First-principles data

r2SCAN meta-GGA predicts that Au8Al2Ge (C2/m) has a bulk modulus B of 118 GPa.
r2SCAN+rVV10 gives selenium tetrafluoride (SeF4) (P212121) a bulk modulus B of 13 GPa.
r2SCAN meta-GGA gives AgFe2Pd3 (P4/mmm) a bulk modulus B of 158 GPa.
r2SCAN meta-GGA gives Ga5Mg6Sn (Cmmm) a bulk modulus B of 53 GPa.
r2SCAN meta-GGA gives CaIr6Ge3Si (P-6m2) a bulk modulus B of 228 GPa.
r2SCAN meta-GGA gives chalcopyrite CdSnAs2 (I-42d) a bulk modulus B of 55 GPa.
r2SCAN meta-GGA predicts that Co7Sn8 (P2/m) has a bulk modulus B of 114 GPa.
r2SCAN meta-GGA gives AlRu2O6 (P321) a bulk modulus B of 247 GPa.
r2SCAN+rVV10 predicts that BaSn5Te6 (C2/m) has a bulk modulus B of 41 GPa.
r2SCAN+rVV10 gives BLa (Cmcm) a bulk modulus B of 50 GPa.
r2SCAN meta-GGA gives samarium aluminate perovskite a bulk modulus B of 200 GPa. Experiment gives it a bulk modulus of 198 GPa (orthorhombic perovskite, Brillouin scattering).
PET-OMat-S (machine-learned potential) predicts that Hf2ScN (P63/mmc) has a bulk modulus B of 112 GPa.
vdW-DF-cx predicts that Cl4HgTi2 (C2/m) has a bulk modulus B of 30 GPa.
vdW-DF3-opt2 predicts that titanium(III) oxychloride (TiOCl) (Pmmn) has a bulk modulus B of 43 GPa. Experiment gives TiOCl (Pmmn) a bulk modulus of 31 GPa (orthorhombic layered oxyhalide, ambient-pressure phase, 300 K, synchrotron x-ray powder diffraction).
r2SCAN meta-GGA predicts that Ga5InSr5 (P-6m2) has a bulk modulus B of 36 GPa.
r2SCAN meta-GGA predicts that La4NiPd3 (Pmm2) has a bulk modulus B of 68 GPa.
DFT (PBEsol) gives Be2Cd2SSe3 (P3m1) a bulk modulus B of 63 GPa.
PET-OMat-S (machine-learned potential) predicts that BiHfMg (P4/nmm) has a bulk modulus B of 60 GPa.
EAM (force field) gives Ag6Cu (R-3m) a bulk modulus B of 110 GPa.
MACE-MPA-0 (machine-learned potential) gives InTe (Fm-3m) a bulk modulus B of 36 GPa. When it is measured, the bulk modulus is 69.7 GPa (6-coordinate).
r2SCAN+U predicts that CrTaO4 (P-421m) has a bulk modulus B of 235 GPa. Experiment gives CrTaO4 (alloy, P42/mnm) a bulk modulus of 181 GPa.
r2SCAN meta-GGA predicts that Hf2Si2Zr (Pmc21) has a bulk modulus B of 146 GPa.
r2SCAN meta-GGA predicts that YZr (Cmcm) has a bulk modulus B of 59 GPa.
PET-OMat-S (machine-learned potential) predicts that NiCo4 (I4/mmm) has a bulk modulus B of 170 GPa.